crystal  space group  lab value  theory  result
Rb₂AgRhI₆  No. 164  -  r2SCAN, of the electrons alone  birefringence 0.063; refractive index 2.179
chalcopyrite CdGeP₂  -  size of the birefringence = 0.0551 (at 850 nm, optically positive, prism), refractive index = 3.15 (chalcopyrite, at 10600 nm)  r2SCAN, of the electrons alone, at long wavelengths  birefringence 0.020; refractive index 3.279
BiCdSe₂I  No. 12  -  r2SCAN, of the electrons alone, at long wavelengths  birefringence 0.478; refractive index 3.075
Sr₂(S₂O₇)(SO₄)  No. 1  -  r2SCAN, of the electrons alone, at long wavelengths  birefringence 0.050; refractive index 1.560
Rb₂Te₂  No. 55  -  r2SCAN, of the electrons alone  birefringence 0.726; refractive index 2.359
LiBePdBr5  Pm  -  r2SCAN, of the electrons alone, at long wavelengths  birefringence 0.474; refractive index 2.014
NaLiPdSe₂  No. 36  -  r2SCAN, of the electrons alone  birefringence 1.304
NaBi₅S₈  No. 12  -  r2SCAN, of the electrons alone, at long wavelengths  birefringence 0.635; refractive index 3.319
ScOI  C2/m  -  r2SCAN, of the electrons alone, at long wavelengths  birefringence 0.227; refractive index 2.180
Ba₂Si  No. 225  -  HSE06, of the electrons alone, at long wavelengths  birefringence 0.000; refractive index 3.340
HgAlS₂  No. 14  -  r2SCAN, of the electrons alone, at long wavelengths  birefringence 0.310; refractive index 2.487
K₂Se₃  No. 36  -  r2SCAN, of the electrons alone, at long wavelengths  birefringence 0.914; refractive index 2.399
PbCO3  R-3c  PbCO3 (cerussite, Pnma): size of the birefringence = 0.274 (single crystal, at 589 nm), refractive index = 2.08 (at 589 nm, single value)  HSE06, of the electrons alone, at long wavelengths  birefringence 0.197; refractive index 1.859
Pb2SnBr6  C2/m  -  r2SCAN, of the electrons alone  birefringence 0.207; refractive index 2.340
NaAsF₆  No. 148  -  r2SCAN, of the electrons alone, at long wavelengths  birefringence 0.004; refractive index 1.381
HgNbO₃  No. 12  -  r2SCAN, of the electrons alone  birefringence 0.330; refractive index 2.134